Calculated properties

r2SCAN run on ZrAg₂CaF₈ (space group Pmmm, orthorhombic) finished: hole mass (along b) = 5.4 m_e, hole mass (along a) = 38 m_e
r2SCAN run on FeNbB (space group Pnma, orthorhombic) finished: electrons per atom (filled shells, Nb 4d) = 4.2, band centre from the Fermi level (filled shells, Nb 4d) = -2.90 eV, electrons per atom (filled shells, Fe 3d) = 6.7, band centre from the Fermi level (filled shells, Fe 3d) = -2.74 eV, electrons per atom (filled shells, B 2p) = 2.7, band centre from the Fermi level (filled shells, B 2p) = -3.49 eV
r2SCAN run on Cu2ZnSnS4 (space group I-42m) finished: volume = 20 Å³/atom [lab value: Cu2ZnSnS4 (I-4): volume 20.02 Å³/atom (293 K, diffraction)]
PET-OMat-S (machine-learned potential) run on Bi₂Zn₂KCs (space group P3̄m1, trigonal) finished: shear modulus (Hill average) = 12.36 GPa, Young's modulus (Hill average) = 29.80 GPa, elastic constant C11 = 48.98 GPa, elastic constant C12 = 11.57 GPa, elastic constant C13 = 4.24 GPa, elastic constant C33 = 24.50 GPa
GAM run on SrAu3Ga (space group P4/nmm) (remark: doubtful: it includes the strain energy of another functional's geometry) finished: formation energy = -0.3 eV/atom
r2SCAN+rVV10 run on WO₂ (space group R3m, rhombohedral), temperature: 300 finished: lattice thermal conductivity in its best direction at 300 K by the Boltzmann equation in r2SCAN = 268.01 W/(m K), mean lattice thermal conductivity with one isotope of each element at 300 K by the Boltzmann equation in r2SCAN = 193.41 W/(m K), share of the heat-carrying phonons' scattering that is by four-phonon collisions at 300 K by the Boltzmann equation in r2SCAN = 1.8 %, free path beyond which half of the heat is carried at 300 K by the Boltzmann equation in r2SCAN = 208.5 nm, lattice thermal conductivity along a at 300 K by the Boltzmann equation in r2SCAN = 268.01 W/(m K), lattice thermal conductivity along b at 300 K by the Boltzmann equation in r2SCAN = 268.01 W/(m K)
r2SCAN run on Ga₂Cu₂SeS₃ (space group C2, monoclinic), self-trapped electron (remark: no self-trapped carrier was found) finished: trapping energy = 0.00 eV
r2SCAN+rVV10 run on SnDyCsI₆ (space group P312, trigonal) (remark: 4f levels left out) finished: energy above hull = 45 meV/atom, density = 4.41 g/cm³, formation energy with spin-orbit coupling = -1.248 eV/atom
r2SCAN run on Pd₃Cu₅Ru (space group Imm2, orthorhombic) finished: density of states within about 0.2 eV of the Fermi level = 0.668 states/eV per atom, spin polarisation near the Fermi level = -48.18 %, largest spin moment on one atom = 1.869 μB
r2SCAN run on 4H-SiC, Sc-vacancy pair (Sc_Si–Va_Si) (remark: Sc_Si–v_Si(-3) can rearrange into a lower defect; Sc_Si–v_Si can rearrange into a lower defect; v_Si can rearrange into a lower defect) finished: binding energy (positive if they attract) (Sc_Si(-1) + v_Si(-2) → Sc_Si–v_Si(-3)) = -0.67 eV
r2SCAN run on PdIrCa₂N (space group P4/mmm, tetragonal) finished: elastic constant (C11) = 130 GPa, elastic constant (C12) = 25.1 GPa, elastic constant (C13) = 55.5 GPa, elastic constant (C33) = 454 GPa, elastic constant (C44) = 28.8 GPa, elastic constant (C66) = 12.9 GPa
r2SCAN+rVV10 run on C₂₄H₁₂B₂N₄O₄ (space group P1̄, triclinic) finished: electron density of states mass = 5.9 m_e, effective density of conduction states at 300 K = 3.6e+20 per cm³, distance to the next conduction band = 2.75 eV, hole mass = 14 m_e, hole density of states mass = 12 m_e, effective density of valence states at 300 K = 1.1e+21 per cm³